According to PBEsol, LuSe$_2$ in C2/m has a V/N of 25.6 Å^3/atom. At the r²SCAN+rVV10 level, Cr(110) on CaO(001) (rock salt structure) shows an interface spacing of 2.59 Å. According to HSE06, Ag3AsO4 in R3c (on the lattice of Ag3PO4) has a calculated energy band gap of 1.40 eV. Measurements on unstrained Ag3AsO4 (P-43n) find a band gap of 1.55 eV (powder, diffuse reflectance). According to r²SCAN+rVV10, Cs3La3PuTe8 in R-3m has a shortest Pu–Te distance of 3.09 Å, a shortest La–Te distance of 3.22 Å and a shortest Cs–Te distance of 3.81 Å.